DFT results

Q: What does DFT-r2SCAN give for BaZrGe2O7 [No. 5]?
A: The static ε_r is 13.7.

Experimentally, unstrained Sr2TiO4 (tetragonal Ruddlesden-Popper n=1, I4/mmm) has a static permittivity of 39.41 (ceramic, Hakki-Coleman dielectric resonator).
Q: What does DFT-PBEsol give for Ruddlesden-Popper Sr2TiO4 [I4/mmm] (+1.5% biaxial strain in the (001) plane, other dimensions held)?
A: The static ε_r is 215.0.